We ran r²SCAN on Sr2Pt3O8 (space group C2/m) and found that its distance between the nearest platinum and oxygen atoms is 2.00 Å and its distance between the nearest strontium and oxygen atoms is 2.39 Å.
When Mn₂VSe₆ (space group C2/m, No. 12) is calculated with r2SCAN+rVV10, the Mn a-axis RMS displacement at 298 K is 0.108 Å, the rms vibrational amplitude of Mn in the b direction at 298 K is 0.086 Å, the rms displacement of Mn along c at 298 K is 0.108 Å, the V a-axis RMS displacement at 298 K is 0.121 Å, the rms vibrational amplitude of V in the b direction at 298 K is 0.104 Å and the rms displacement of V along c at 298 K is 0.129 Å.
When Hf₃PdN (space group Cmcm, No. 63) is calculated with r²SCAN, the calculated band gap including spin-orbit coupling is 0.00 eV.
When Cu2CdHfSe2Te2 (space group Fmm2) (+0.5% biaxial strain in the (001) plane) is calculated with GGA-PBEsol (remark: doubtful), the mean clamped-ion dielectric constant is 10.83 and the direction-averaged n(0) is 3.291.
We ran r²SCAN on Dy₂HfS₅ (space group Pnma, No. 62) (at 600 K) and found that its lattice contribution to the thermal conductivity is 1.7 W/m-K, its lattice thermal conductivity κ_pure of isotopically pure material is 1.7 W/m-K, its phonon thermal conductivity for a grain size of 100 nm is 1.3 W/m-K, its lattice thermal diffusivity is 0.84 mm²/s, its volumetric specific heat at constant volume is 2.01 MJ/(m³ K) and its anharmonic linewidth/frequency (heat-capacity-weighted, %) is 4.0.
When Tl₂Nb₃Br₉ (space group C2/m, No. 12) is calculated with r2SCAN + spin-orbit coupling, the spin splitting of the valence band is 0.00 meV, the valence-band spin-splitting constant is 0.00 eV Å, the spin splitting of the conduction band is 0.00 meV and the linear spin-splitting coefficient of the conduction band is 0.00 eV Å.
We ran r2SCAN with HSE06 band edges on the Si(001)–MoSi₂ interface, with interfacial Sc (remark: this method failed its lab check) and found that its electron barrier height is 0.51 eV and its hole barrier height is 0.61 eV.
When potassium tetrabromopalladate(II) (K₂PdBr₄) (space group I4/mmm, No. 139) is calculated with r²SCAN, the crystal density is 3.505 g/cc, the average nearest-neighbor distance ⟨d_NN⟩ is 2.729 Å, the a is 7.443 Å, the cell parameter along the c axis is 8.623 Å and the average K-site bond length (8 nearest neighbors) is 3.406 Å. Experiment gives K2PdBr4 (P4/mmm) a density of 3.559 g/cm³.
We ran r2SCAN+rVV10 on I4/mmm MoSi2(001) on I-42m Zr3GeO8(001) (remark: this method failed a lab check: work of separation) and found that its W_sep is 1.89 J m⁻².
We ran r2SCAN+rVV10 on As₁₂Sb₃₁Te₅Se₅₂ glass (remark: a learned potential made the glass; this method failed its lab check; its conductivities tend to be low) and found that its harmonic (Allen-Feldman) thermal conductivity at 100 K is 0.147 W/m-K, its harmonic (Allen-Feldman) thermal conductivity at 150 K is 0.156 W/m-K, its harmonic (Allen-Feldman) thermal conductivity at 200 K is 0.160 W/m-K, its harmonic (Allen-Feldman) thermal conductivity at 250 K is 0.162 W/m-K, its harmonic (Allen-Feldman) thermal conductivity at 400 K is 0.164 W/m-K and its harmonic (Allen-Feldman) thermal conductivity at 500 K is 0.164 W/m-K.
When dimethylammonium trichlorocuprate (C₂H₈Cl₃CuN) (space group C2/c, No. 15) is calculated with r2SCAN+rVV10, the maximum integrated spin magnetization within an atomic sphere is 0.58 μB and the stabilization energy of the best altermagnetic state over the best competing magnetic state is -1.8 meV per magnetic atom.
When n-type conduction in Mg₃Nb₂O₈ (space group Cmce, No. 64) is calculated with HSE06 + spin-orbit coupling, the Seebeck coefficient α for a doping density of 1e+18/cm³ at 900 K is -815 uV/K, the Seebeck coefficient α for a doping density of 1e+19/cm³ at 900 K is -617 uV/K, the Seebeck coefficient α for a doping density of 1e+20/cm³ at 900 K is -419 uV/K and the Seebeck coefficient α for a doping density of 1e+21/cm³ at 900 K is -226 uV/K.
We ran HSE on a neutral vacant Ga site in calcium gallate (CaGa₂O₄) (space group Fd3̄m, No. 227) (28-atom cell) and found that its calculated largest gap near E_F is 2.654 eV, its calculated electronic gap between occupied and empty levels is 0.595 eV, its net spin magnetisation per cell is 3 μB and its largest on-site spin moment is 0.525 μB.
We ran LDA on PdPtF8 (space group Imm2) (remark: doubtful: it relaxed to a cell whose proportions differ from the given one's by over 8%) and found that its electron effective mass m* is 2.65 m_e.
We ran PET-OMAD-S (machine-learned potential) on CsNbOBrCl₃ (space group P1, No. 1) (on the lattice of CsVOBrCl3) and found that its lowest Γ-point phonon frequency excluding acoustic modes (imaginary reported as negative) is 44.56 cm^-1.
When SrHfO3 (space group R-3) is calculated with HSE, the calculated direct band gap is 6.25 eV, the calculated band gap including spin-orbit coupling is 6.17 eV and the calculated E_g^dir (with SOC) is 6.24 eV. In the lab, SrHfO3 (Pnma) shows a band gap of 6.1 eV (film, spectroscopic ellipsometry). In the lab, SrHfO3 (cubic perovskite, Pm-3m) shows a band gap of 6.1 eV.